B2 NiAl: theory against experiment

Heat capacity at 300 K: calculated: DFT (LDA) 45.66 J/(K mol NiAl); PET-OMAD-S (machine-learned potential) 45.9 J/(K mol NiAl); DFT-r2SCAN 45.56 J/(K mol NiAl); DFT-PBE 46.48 J/(K mol NiAl); DFT-PBEsol 45.88 J/(K mol NiAl); PBEsol, quasi-harmonic to first order, at constant pressure, with the electrons' part, if any 46 J/(K mol NiAl); r²SCAN, quasi-harmonic to first order, at constant pressure, with the electrons' part, if any 45.8 J/(K mol NiAl); first-order quasi-harmonic phonons in HSE06 (with r²SCAN's k-mesh correction) 46 J/(K mol NiAl) | measured: 10.984 cal/(mol K) (heat capacity, 298 K); 45.9 J/(mol K) (heat capacity, 300 K)
C11: calculated: revPBE 199 GPa; DFT-HSE06 234 GPa; PBE0 249 GPa; HSE06+D3 264 GPa; OFR2 224 GPa; EAM (force field) 104.2 GPa; rSCAN 225.5 GPa; DFT-PBEsol 223.8 GPa; MS2 219 GPa; DFT-PBE 204.7 GPa; DFT (LDA) 239.4 GPa; AM05 226.6 GPa; DFT-r2SCAN 234 GPa; revPBE+D3 238 GPa | measured: 199 GPa
Bulk modulus: calculated: r²SCAN0 185 GPa; PBE0 172 GPa; DFT-PBE 159.5 GPa; vdW-DF3-opt2 167 GPa; the RPA on the bulk modulus (on r²SCAN's orbitals) 152 GPa; AM05+SOC 172.5 GPa; BEEF-vdW 157 GPa; MEAM (force field) 158.8 GPa; DFT-PBEsol 173.5 GPa; revTPSS 175.2 GPa; r²SCAN+D3 184 GPa; optB88-vdW 158.6 GPa; DFT-r2SCAN 178 GPa; DFT-HSE06 172 GPa | measured: 158 GPa